First-principles data

PBEsol+DMFT gives tetragonal MnFeSn2 in P4/mmm (remark: not the ground state) an electronic heat capacity coefficient γ of 45.08 mJ/(mol K²).
PBEsol+DMFT predicts that tetragonal Zr8V in I4/mmm (under biaxial strain of -3% in the (001) plane) has an electronic heat capacity coefficient γ of 53.271 mJ/(mol K²).
PBEsol+DMFT predicts that delta-Ni2Al3 has an electronic heat capacity coefficient γ of 3.485 mJ/(mol K²).
PBEsol+DMFT gives rhombohedral titanium diselenide (TiSe2) in R-3m (at 8 gigapascals) an electronic heat capacity coefficient γ of 2.301 mJ/(mol K²).
PBEsol+DMFT gives cubic trimanganese silicide (Mn3Si) in Pm-3n an electronic heat capacity coefficient γ of 36.424 mJ/(mol K²). When Mn3Si (Fm-3m) is measured, the Sommerfeld coefficient is 68.8 mJ/(mol K²) (roughly, at low temperatures, from the heat capacity, on a polycrystal).
PBEsol+DMFT gives hexagonal LaRh3Al2 in P6/mmm an electronic heat capacity coefficient γ of 8.154 mJ/(mol K²).
PBEsol+DMFT gives rhombohedral Ir2CoPt in R3m an electronic heat capacity coefficient γ of 25.688 mJ/(mol K²).
PBEsol+DMFT predicts that monoclinic Cr7Ga3 in C2/m has an electronic heat capacity coefficient γ of 49.00 mJ/(mol K²).
PBEsol+DMFT gives monoclinic Sc2FeC2 in C2/m an electronic heat capacity coefficient γ of 21.900 mJ/(mol K²).
PBEsol+DMFT predicts that HfMn2Co2Zn in P-4m2 (2 + 2 superlattice) has an electronic heat capacity coefficient γ of 44.904 mJ/(mol K²).
PBEsol+DMFT predicts that rhombohedral Ir4Co in R-3m has an electronic heat capacity coefficient γ of 25.185 mJ/(mol K²).
PBEsol+DMFT gives tetragonal Ti3RhZn2 in P4mm an electronic heat capacity coefficient γ of 10.452 mJ/(mol K²).